CrB-type yttrium monosilicide, +3% biaxial strain in the (100) plane by MACE-MPA-0 (machine-learned potential) -> volume 23 Å³ per atom
Al₃P₂As in #156 by GFN1-xTB (tight binding) -> volume 21 Å³ per atom
Ag₂Cu₂O₂(SeO₃) in #2 by r2SCAN+rVV10 -> volume 13 Å³ per atom
NbHfB2 in Amm2 by MACE-MPA-0 (machine-learned potential) -> volume 12 Å³ per atom
Ba₄BiTe₂Cl in #139 by r2SCAN+rVV10 -> volume 42 Å³ per atom
TiNi₆Ga in #123 by HSE12s -> volume 11 Å³ per atom
K₂Ca₂SbBi in #99 by DFT-PBEsol -> volume 39 Å³ per atom
TlUF₆ in #148 by TM -> volume 16 Å³ per atom
aluminum monosulfide in #44 by DFT (r2SCAN) -> volume 23 Å³ per atom
CoCrCl₆ in #5 by r2SCAN+U+rVV10 -> volume 21 Å³ per atom
LiCuO₂ in #141 by hybrid DFT (HSE06) -> volume 8 Å³ per atom
AgSbCl6 in C2/m by r2SCAN+rVV10 -> volume 26 Å³ per atom
La2CuO4 in Cmce, +1% biaxial strain in the (001) plane by PET-OMAD-S (machine-learned potential) (remark: doubtful: it relaxed to a cell whose proportions differ from the given one's by over 8%) -> volume 14 Å³ per atom [observed: unstrained La2CuO4 (Cmce): volume = 13.58 Å³/atom (diffraction)]
Sr2SnGe2 in P2/m by DFT (LDA) -> volume 26 Å³ per atom
Ni₃Rh₂Ir₂ in #12 by DFT (r2SCAN) -> volume 13 Å³ per atom
RbV₂WO₈ in #12 by r2SCAN+U -> volume 17 Å³ per atom
MoWSb₃ in #8 by SOGGA11 -> volume 21 Å³ per atom
YPdCd₄ in #216 by DFT (r2SCAN) (remark: doubtful: two programs disagree under PBEsol) -> volume 21 Å³ per atom
Pb₂Rh₂O₇ in #227 by DFT (r2SCAN) -> volume 12 Å³ per atom
Cs₅Ce₂F₁₂ in #12 by r2SCAN+U -> volume 22 Å³ per atom
K5ThF9 in Cmc21 by DFT (r2SCAN) -> volume 18 Å³ per atom [observed: volume = 18.11 Å³/atom (diffraction)]
L12 Pt₃Sn in #221 by PET-OMat-S (machine-learned potential) -> volume 17 Å³ per atom [observed: volume = 16.00 Å³/atom (diffraction)]
ScV₂Ga₄ in #139 by DFT (r2SCAN) -> volume 16 Å³ per atom
SiSbH in #160 by rev-vdW-DF2 -> volume 23 Å³ per atom